Simulation summary

Within r²SCAN, Hf3ZrO [Cm] (remark: 39% if the elements aren't told apart) is found to have a surface area fraction of the dominant form on the equilibrium crystal shape of 20 %.

In the lab, undoped SrAl2O4 (P21) shows a band gap of 6.5 eV. P substituting for O (site 2 of 4) in SrAl2O4 [P63] (1 in 24) was studied in HSE06 (remark: doubtful), where its calculated largest energy gap near the Fermi level equals 2.229 eV.